DFT results

Compound, Symmetry, System, Functional, Remark, Result, lab value
Y4P3Te, "P63/mmc, No. 194", -, r²SCAN, -, average net Bader charge per Y atom 1.81 e; average net Bader charge per P atom -1.95 e; average net Bader charge per Te atom -1.37 e, -
"a-O-In-Ga-Zn (14.3 at.% In, 14.3 at.% Ga and 14.3 at.% Zn, balance O)", -, "gallium-site cobalt (Co(Ga)), site-mean value, Fermi energy at the valence band edge, chemical potentials from face-centered cubic cobalt and alpha-phase gallium", r²SCAN, the same calculation in HSE06 failed its lab check; a learned potential made the glass, formation energy E^f[X^q] at q = +1 1.93 eV; formation energy E^f[X^q] at q = 0 2.39 eV; formation energy E^f[X^q] at q = -1 4.15 eV, -
SrP5, P21/m, -, r²SCAN, -, plasma frequency ωp 1.93 eV; rms Fermi velocity ⟨v_F²⟩^(1/2) 2.96 ×10⁵ m/s; resistivity–mean free path product (ρλ) 42.4 ×10⁻¹⁶ Ω m²; minimum unscreened plasma frequency 0.91 eV; highest plasma frequency ωp in any direction 2.53 eV; best-axis ρλ 27.7 ×10⁻¹⁶ Ω m², -
MgZnMo2O8, P2, +1.5% shear strain between [010] and [001], mBJ, doubtful: the differences between the cells may be largely numerical noise or rounding, hole effective mass mh* harmonically averaged over directions 2.901 m_0, -
Mg2Si, Fm-3m, -, r2SCAN0, -, calculated direct band gap 3.559 eV, "smallest direct gap 2.17 eV (roughly, at 77 K, by reflectivity)"
(NH4)2NaCrF6, Fm-3m, -, r2SCAN+U, -, saturation magnetic polarisation Js 0.23 T, -
Au7P10I, "P-31m, No. 162", -, r²SCAN, -, Au 5d PDOS per atom integrated over occupied states 9.6; DOS-weighted average of E − E_VBM over occupied Au 5d states -3.86 eV; P 3p PDOS per atom integrated over occupied states 3.5; I 5p PDOS per atom integrated over occupied states 5.6; DOS-weighted average of E − E_VBM over occupied I 5p states -1.62 eV, -
Ca2Si5N8, "Cc, No. 9", -, r²SCAN, -, hole effective mass along the b axis 2.9 m_0; valence-band hole effective mass at an angle of 7° to the reciprocal axis c* 3.6 m_0; hole effective mass mh* at 7° from [100] 4.7 m_0, -
Na2PtO2, Immm, at 300 K, r²SCAN, -, cubic anharmonicity of the forces at classical thermal amplitudes as a percentage of the harmonic term 20; percentage of the inverse lifetime of heat-carrying phonons due to four-phonon collisions 13; off-diagonal contribution to lattice thermal conductivity in percent 1, -
HfTi3C2, P-3m1, -, r²SCAN, -, net magnetization 0.00 μB per atom, -
CsNaZn3O4 (cesium sodium zinc oxide), "Cm, No. 8", -, r²SCAN, -, hole effective mass along the b axis 1.8 m_0; hole mass 7° off [10−1] 4.1 m_0; hole mass 20° off [101] 14 m_0, -
Mg3Nb6O11 (magnesium niobium oxide), "P-3m1, No. 164", "hydrogen in an interstitial position (H(i)), defect formation energy minimized over growth conditions", r2SCAN with HSE06 band edges, further charges may be stable, formation energy at the VBM for charge state +1 -0.42 eV; formation energy at the VBM for charge state -1 1.95 eV, -
CrFeCoNi intermetallic, "Pm, No. 6", -, r²SCAN, -, formation energy per atom 0.10 eV per atom, -
IrF3(01-12) on ZnO(10-10), -, -, r2SCAN+rVV10, -, work of separation 1.42 J m-2; shortest interfacial contact distance 1.92 Å; dipole potential step across the interface 1.90 eV, -
V3SI3Br4, "Cm, No. 8", -, r2SCAN+U+rVV10, -, energy above the convex hull 55 meV per atom; theoretical density 4.71 g/cm^3; ΔEf with SOC -0.820 eV per atom, -
Ta9VO25 (tantalum vanadium oxide), "I-4, No. 82", -, r²SCAN, -, me* (∥ ab) 27 m_0; electron effective mass along [001] 0.95 m_0, -